Experiment gives BeAlSiO4(OH) (P21/c) a formation enthalpy of -2533 kJ/mol (euclase, 298 K). BeAlSiO4(OH) (P21/c) was studied in r²SCAN, where its formation energy from the elements equals -2.79 eV/atom.
intermetallic Mn3Co4Pt (P-4m2, no. 115) was studied in PBEsol (remark: doubtful), where its formation energy from the elements equals -0.05 eV/atom.
KNpTe2 (R-3m) was studied in r2SCAN+rVV10, where its formation energy from the elements equals -1.44 eV/atom.
intermetallic Sr2PdGa3 (P-6m2, no. 187) was studied in r²SCAN, where its formation energy from the elements equals -0.63 eV/atom.
the calcium actinium molybdenum oxide CaAcMo2O8 (I-4, no. 82) was studied in r2SCAN+U, where its formation energy from the elements equals -2.73 eV/atom.
the scandium tantalum carbide Sc2TaC3 (Immm, no. 71) was studied in r²SCAN, where its formation energy from the elements equals -0.68 eV/atom.
LiSrBO3 (P21/c) was studied in r²SCAN, where its formation energy from the elements equals -2.85 eV/atom.
Sr2Zn4AlGaGe2 (Amm2, no. 38) was studied in PET-OMAD-S (machine-learned potential), where its formation energy from the elements equals -0.38 eV/atom.
TiRhIr2Al4 (R-3m) was studied in r²SCAN, where its formation energy from the elements equals -0.91 eV/atom.
the silver manganese fluoride Ag2MnF6 (P42/mnm, no. 136) was studied in r2SCAN+U, where its formation energy from the elements equals -2.00 eV/atom.
CdInPSe (R3m) was studied in vdW-DF (remark: doubtful: it includes the strain energy of another functional's geometry), where its formation energy from the elements equals -0.41 eV/atom.
Within r²SCAN, intermetallic Sc2Ru (I4/mmm, no. 139) is found to have a formation energy from the elements of -0.51 eV/atom.
Within r2SCAN+D3(BJ), the titanium platinum selenide TiPt2Se6 (C2/m, no. 12) is found to have a formation energy from the elements of -0.68 eV/atom.
RbScAs2O7 (P21/c) was studied in r²SCAN, where its formation energy from the elements equals -2.14 eV/atom.
intermetallic Ta2V3Mo (R-3m, no. 166) was studied in revTPSS, where its formation energy from the elements equals -0.15 eV/atom.
Within r²SCAN, CaAg9Al2 (I41/amd) is found to have a formation energy from the elements of -0.10 eV/atom.
In the lab, RhF3 (R-3c) shows a formation enthalpy of -143.6 kcal/mol (298 K). Within r²SCAN, the rhodium fluoride RhF3 (Fd-3m, no. 227) is found to have a formation energy from the elements of -1.78 eV/atom.
Within r²SCAN, Sc5HfN6 (C2/m) is found to have a formation energy from the elements of -2.20 eV/atom.
Within r²SCAN, SmPuN2Br (P21/m) is found to have a formation energy from the elements of -1.76 eV/atom.
C32H32N2O3 (C2, no. 5) was studied in r2SCAN+rVV10, where its formation energy from the elements equals -0.13 eV/atom.
the rubidium sodium bromide Rb2Na3Br5 (C2/m, no. 12) was studied in rSCAN (remark: doubtful: it includes the strain energy of another functional's geometry), where its formation energy from the elements equals -1.93 eV/atom.
intermetallic FePt4Ni4 (I4/mmm, no. 139) was studied in SOGGA (remark: doubtful: it includes the strain energy of another functional's geometry), where its formation energy from the elements equals -0.13 eV/atom.
In experiments on YPt (phase not stated), the formation enthalpy is -208 kJ/mol (298 K, high temperature calorimetry). Within r²SCAN, intermetallic YPt (Pm-3m, no. 221) is found to have a formation energy from the elements of -1.27 eV/atom.
Experimentally, HfCo2 (Fd-3m) has a formation enthalpy of -118 kJ/mol (by direct synthesis calorimetry). C15 HfCo2 (Fd-3m, no. 227) was studied in r²SCAN, where its formation energy from the elements equals -0.28 eV/atom.